Calculated properties

1. fergusonite YNbO4 (C2/c): an optimally tuned hybrid with spin-orbit coupling theoretical energy band gap 5.83 eV; vs experiment: band gap = 4.56 eV (monoclinic fergusonite, powder, 300 K, diffuse reflectance)
2. tetragonal Li-Rh-In compound LiRh4In3 (#139): HSE theoretical energy band gap 0.00 eV